Computed values

Formula, Space group, System, Functional, Remark, Result, observed
Fe3Se8, R-3, -, r²SCAN, -, mean net atomic charge of Fe from Bader analysis 0.98 e; mean net atomic charge of Se from Bader analysis -0.37 e, -
CaTe, P63/mmc, -, r²SCAN, -, atomic volume 32.9 Å³/atom, CaTe (Fm-3m): volume 31.93 Å³/atom (diffraction)
Li3Ce2US6, C2/m, -, HSE06, -, calculated electronic band gap 0.96 eV, -
cubic Y2O3, Ia-3, N on O's site next to a vacancy of O, PBE0, N_O–v_O(+6) has rearranged away from the named sites; N_O–v_O(+6) may not be converged; N_O–v_O(+5) may not be converged, E(6+/5+) - E_VBM 0.73 eV, -
ZrCo4As2, P4_2/mnm, -, r2SCAN with spin–orbit coupling, -, Co orbital moment for magnetization along the c axis 0.066 Bohr magnetons; orbital moment μ_L of Co with magnetisation parallel to [110] 0.061 Bohr magnetons, -
Ta2V2C3, C2/m, -, r²SCAN, -, root-mean-square displacement of carbon atoms along a at 298 K 0.058 angstrom; square root of the b-axis mean-square displacement of C at 298 K 0.056 angstrom; C c-axis RMS displacement at 298 K 0.059 angstrom, -
Cs3HF2, I4/mmm, -, r2SCAN with spin–orbit coupling, -, band gap E_g including spin-orbit coupling (r2SCAN) 3.30 eV, -
Ir2Si, Pnma, S at infinite dilution, r²SCAN, it replaces Si; with a chemical potential of -1.7 eV for the replaced atom, solution enthalpy referenced to the pure solute element 1.56 eV, -